Calculated properties

W4Mo [R-3m]
functional: WC
DOS near EF (about ±0.2 eV): 0.491 states/eV per atom

NaY2FeO4 [P-3m1, no. 164]
functional: r2SCAN+U
volume per atom: 15 Å³/atom

elpasolite cesium sodium scandium chloride
functional: r2SCAN+rVV10
mass density: 3.23 g/cm³
formation energy ΔEcp relative to the most competing phases: -29 meV atom⁻¹

InSnPS [P3m1, no. 156]
functional: HSE06
calculated smallest direct band-gap energy Eg,dir: 1.17 eV

Ti2Cd [I4/mmm]
functional: vdW-DF-C09
volume per atom: 18 Å³/atom
observed: volume 18.36 Å³/atom (diffraction)

ScAl2Rh [P4/mmm, no. 123]
functional: PET-OMAD-S (machine-learned potential)
volume per atom: 16 Å³/atom

InAl2As2Sb [Imm2, no. 44]
functional: GW (G0W0@PBEsol)
calculated band gap Eg: 1.2 eV

Ba2Fe4Cr2O11 [C2, no. 5]
functional: r2SCAN+U
magnetic moment per atom: 0.0 Bohr magnetons per atom

Na2HgTiO4 [Amm2, no. 38]
functional: r2SCAN+rVV10
mass density: 5.14 g/cm³
cohesive energy (E_coh): 4.41 eV/atom

sodium hexafluoroantimonate (NaSbF6) [Fm-3m, no. 225]
functional: PBEsol
effective mass of electrons: 0.91 mₑ

magnesium hexafluorozirconate (MgZrF6) [P4_2/mcm, no. 132]
functional: r²SCAN
volume per atom: 11 Å³/atom

Cs2CoI4 [Pnma, no. 62]
functional: r2SCAN+rVV10
largest atomic magnetic moment: 2.44 μ_B
μ_0M_s: 0.00 T
energetic preference for ferromagnetism over the lowest-lying alternative ordering: -6 meV per magnetic atom

Ir(111)-supported Pd3Rh with an intermediate rhodium layer (strain +1%, temperature 250 °C)
functional: PBE
mean d-band energy: -2.19 eV
minimum site-exchange energy with the second layer: 0.48 eV
Ead of CO: -1.94 eV
metal–adsorbate stretching frequency of CO adsorbed atop: 497 1/cm
C-O bond stretching frequency of CO in the on-top position: 2020 1/cm

YAgO2 [R-3m, no. 166]
functional: HSE06
calculated band gap Eg: 3.8 eV

Ba2HfS4 [I4/mmm, no. 139], gap: HSE06, wavelength: 589, thickness: 500
functional: HSE06 (with r2SCAN's spin-orbit coupling added)
calculated SOC-corrected band gap: 1.62 eV
calculated Eg^dir − Eg (with SOC): 0.09 eV

YNiB4 [Cmmm, no. 65]
functional: r²SCAN
volume per atom: 10 Å³/atom

rock-salt calcium selenide, ε_biax = +1% in the (001) plane
functional: PBE
volume per atom: 27 Å³/atom

HfNi2Si2 [I4/mmm, no. 139]
functional: r2SCAN, from the Fermi surface
mean plasma frequency: 5.52 eV

Sc2CBr2 [R-3m, no. 166]
functional: optB86b-vdW
calculated minimum vertical gap of the isolated monolayer minus its band gap: 0.44 eV
isolated-layer ionization energy IE (work function if metallic): 5.70 eV
vacuum level difference across the freestanding monolayer: 0.00 eV
calculated ΔEg (free-standing 1L − bulk): 0.04 eV
net magnetic moment per unit area of a freestanding monolayer: 0 μB per nm²

TiTc2Ga [Fm-3m, no. 225]
functional: r²SCAN
mass density: 9.06 g/cm³
formation energy ΔEcp relative to the most competing phases: 189 meV atom⁻¹
cohesive energy (E_coh): 5.32 eV/atom
total DOS at the Fermi energy: 1.12 per eV per atom

antimony trisulfide (Sb2S3) [Pnma, no. 62], atomically thin sheet, thickness 1 layer
functional: PET-OMAD-S+D3(BJ) (machine-learned potential)
cleavage energy Ecl: 0.8 J m⁻²

AgBaF6 [C2/m, no. 12]
functional: r²SCAN
heat of formation: -2.3 eV/atom

HfAlB4 [Pmmm, no. 47]
functional: r²SCAN
DOS near EF (about ±0.4 eV): 0.127 states/eV per atom

V5P3 [P63/mcm]
functional: r²SCAN
heat of formation: -0.9 eV/atom